First-principles data

* SrSc₃P₃ (strontium scandium phosphide) in Pmma, no. 51: r2SCAN maximum magnetic moment on an individual atom 0.11 Bohr magnetons, saturation magnetization 0.00 T, absolute spin polarisation at the Fermi level 0.0 %
* TcTiLaKO₆ in P1, no. 1: r2SCAN maximum magnetic moment on an individual atom 1.54 Bohr magnetons, saturation magnetization 0.00 T, energy gain of the FM state over the most stable alternative spin configuration -95 meV per magnetic atom
* quadruple perovskite Fe₄Cu₃CaO₁₂ in Im3̄, no. 204: r2SCAN maximum magnetic moment on an individual atom 3.14 Bohr magnetons, saturation magnetization 0.80 T, absolute spin polarisation at the Fermi level 70 %, energy gain of the FM state over the most stable alternative spin configuration 51 meV per magnetic atom
* hexagonal cesium manganese fluoride: r²SCAN+rVV10 maximum magnetic moment on an individual atom 4.24 Bohr magnetons, saturation magnetization 0.00 T, energy gain of the FM state over the most stable alternative spin configuration -32 meV per magnetic atom [observed: CsMnF3 (Pm-3m): ordered moment 4.77 μB (for Mn, 10 K, neutron powder diffraction)]
* YbY₂Th₂ intermetallic in R3̄m, no. 166: r2SCAN maximum magnetic moment on an individual atom 0.19 Bohr magnetons, saturation magnetization 0.05 T, absolute spin polarisation at the Fermi level 10 %, energy gain of the FM state over the most stable alternative spin configuration 16 meV per magnetic atom
* Tl₇Mn₂F₁₁ (thallium manganese fluoride) in C2/m, no. 12: r²SCAN+U maximum magnetic moment on an individual atom 4.24 Bohr magnetons, saturation magnetization 0.00 T, energy gain of the FM state over the most stable alternative spin configuration -20 meV per magnetic atom
* IrMoO₄ (iridium molybdenum oxide) in P2₁, no. 4: r2SCAN maximum magnetic moment on an individual atom 0.43 Bohr magnetons, saturation magnetization 0.00 T, energy gain of the FM state over the most stable alternative spin configuration -27 meV per magnetic atom
* VOBr (vanadium(III) oxybromide) in Pmmn, no. 59: r²SCAN+rVV10 maximum magnetic moment on an individual atom 1.49 Bohr magnetons, saturation magnetization 0.00 T, energy gain of the FM state over the most stable alternative spin configuration -14 meV per magnetic atom